L12 NaPb₃(111) surface was studied in r2SCAN+rVV10, where its surface energy equals 0.45 J m⁻².

B2CN2 (Cm) was studied in r2SCAN+rVV10, where its enthalpy of formation equals -1.02 eV per atom.

Within HSE06@PBE, a sheet of InTaS2Se2 (Pm) (1 layer) (remark: doubtful) is found to have a surface ionization energy of 6.01 eV.

Within r²SCAN, magnesium iodate (Mg(IO₃)₂) (P2₁) (remark: without LO-TO splitting) is found to have a highest phonon wavenumber at q = 0 (without LO–TO splitting) of 853 1/cm.

Within r²SCAN, disodium molybdate (Na₂MoO₄) (C2/c) is found to have a stabilization energy due to electron self-trapping of 0.89 eV, an electron polaron level depth (E_CBM − ε_pol) of 2.05 eV and an E_CBM − E_level for an electron self-trapped on molybdenum of 2.05 eV.

CrFeO₇V (Cc) was studied in GGA-PBE, where its mass density equals 1.60 g/cm3, its E_hull (compound itself excluded from the hull) equals 47 meV atom⁻¹ and its cohesive energy Ec equals 5.40 eV per atom.

GeSe₄Sn (I-4) was studied in PET-OMAD-S (machine-learned potential), where its enthalpy of formation equals -0.25 eV per atom.

Within r2SCAN+rVV10, AuSbYb (P6₃mc) is found to have an enthalpy of formation of -0.91 eV per atom.

trilithium tantalate (Li₃TaO₄) (Pmn2₁) was studied in G0W0 with the Bethe-Salpeter equation (from r2SCAN) (remark: estimated for the indirect exciton, with the direct one at 6.87 eV), where its calculated Eg^opt (G0W0+BSE) equals 6.64 eV. In the lab, Li3TaO4 (alloy, Fm-3m) shows a band gap of 4.65 eV.

Within r²SCAN, NiSbZn (F-43m) is found to have a width of the energy window where the principal components of Re ε differ in sign of 0.00 eV, a C* (CIE L*C*h) of 17, a color coordinate L* of 71, a color coordinate a* of 3, a b* component in CIE L*a*b* color space of -17 and a minimum ħω_p over polarizations of 6.77 eV.

breithauptite (nickel monoantimonide) was studied in r²SCAN, where its min. optical phonon freq. at Γ (imag. as negative) equals 131.4 1/cm, its e-ph resistivity at 300 K (I ∥ ab) equals 7.717 μΩ·cm, its ρc (phonon-limited, 300 K) equals 9.979 μΩ·cm, its electron-phonon coupling strength λ equals 0.277 and its mean free path of electrons at 300 K equals 12.86 nm.

Bi₂BrLuO₄ (P4/mmm) was studied in r2SCANh, where its calculated band gap equals 2.48 eV.

Within r2SCAN+rVV10, BaHNSr (P3m1) is found to have a calculated direct band gap of 2.30 eV.

Within r2SCAN+D3(BJ), a 2D sheet of lead(IV) fluoride (PbF₄) (I4/mmm) (2-layer-thick film) is found to have a cleavage energy of 0.39 J m⁻².

AlN₂Ti (P4/mmm) was studied in LDA (remark: without LO-TO splitting), where its highest phonon wavenumber at q = 0 (without LO–TO splitting) equals 616 1/cm.

Within r²SCAN, Ir₅Y (P6/mmm) is found to have an atomic volume of 17.2 Å^3/atom.

Within GGA-PBE, BaPb₃(100) surface (Pm-3m) is found to have a surface energy of 0.38 J m⁻².

Within rev-vdW-DF2, F₂I₄Te (I4/mmm) is found to have an enthalpy of formation of -0.67 eV per atom.

OsSc₃Sn₂Zr₃ (P-62m) was studied in a learned potential, Reuss's bound at 300 K, on a structure that the potential relaxed and DFT didn't, where its bulk modulus in the Reuss approximation at 300 K computed with a machine-learned force field equals 88.5 GPa.

Br₆Cs₂Mo (I4/mmm) was studied in r2SCAN+rVV10, where its atomic volume equals 33.5 Å^3/atom.

LiMn3N (Pm-3m) was studied in r²SCAN, where its maximum local moment m_max equals 3.24 Bohr magnetons, its magnetic polarization J equals 0.00 T, its magnitude of the spin polarisation P at the Fermi energy equals 0.0 % and its magnetic energy difference ΔE = E_other − EFM (lowest-energy other order) equals -38 meV per magnetic atom.

Within a learned potential, quasi-harmonic to first order, on a structure that the potential relaxed and DFT didn't, CrF₆La (R-3) is found to have an orientationally averaged coefficient of linear thermal expansion α at 300 K from a machine-learned interatomic potential of 21.1 ppm/°C, a Grüneisen parameter γ at 300 K (MLIP) of 1.95, a thermal pressure coefficient at 300 K from a machine-learning potential of 5.70 MPa/K, an axial thermal expansivity along a at T = 300 K using a machine-learned force field of 22.4 ppm/°C, a b-axis CTE at 300 K (ML potential) of 22.4 ppm/°C and a MLIP-predicted c-axis CTE at 300 K of 18.4 ppm/°C.

Within GGA-PBE, AsIn₇P₆ (Cm) is found to have a harmonic average of the effective mass of holes over crystal directions of 0.122 m_0.

Within r²SCAN, ScRh3B (Pm-3m) is found to have a mass density of 8.84 g/cm3, an E_hull (compound itself excluded from the hull) of -30 meV atom⁻¹, a cohesive energy Ec of 6.11 eV per atom and a DOS at the Fermi level of 0.68 per eV per atom.

Li2NiF5 (P2/m) was studied in r2SCAN+U, where its mass density equals 3.31 g/cm3 and its E_hull (compound itself excluded from the hull) equals 72 meV atom⁻¹.

Cd₃P₃Pr (P6₃/mmc) was studied in r²SCAN, where its enthalpy of formation equals -0.63 eV per atom.

YNi5H (P3m1) was studied in r²SCAN, where its calculated band gap equals 0.00 eV.

GeO₃W (C2/m) was studied in r2SCAN+rVV10, where its enthalpy of formation equals -1.73 eV per atom.

Within HSE, H₈La₂Sr (I4/mmm) is found to have a calculated direct band gap of 2.58 eV, a mass density of 4.66 g/cm3 and an E_hull (compound itself excluded from the hull) of 29 meV atom⁻¹.

Within PET-OMAD-S (machine-learned potential), gallium(III) antimonide (GaSb) is found to have a bulk modulus B0 of 48 GPa. In the lab, it shows a bulk modulus of 56.43 GPa.

Within r²SCAN, B₄Re₄Y (P4₂/n) is found to have a mass density of 12.63 g/cm3, an E_hull (compound itself excluded from the hull) of 37 meV atom⁻¹, a cohesive energy Ec of 6.98 eV per atom and a DOS at the Fermi level of 0.39 per eV per atom.

LiGaF4 (P3) was studied in r²SCAN, where its calculated direct band gap equals 5.91 eV.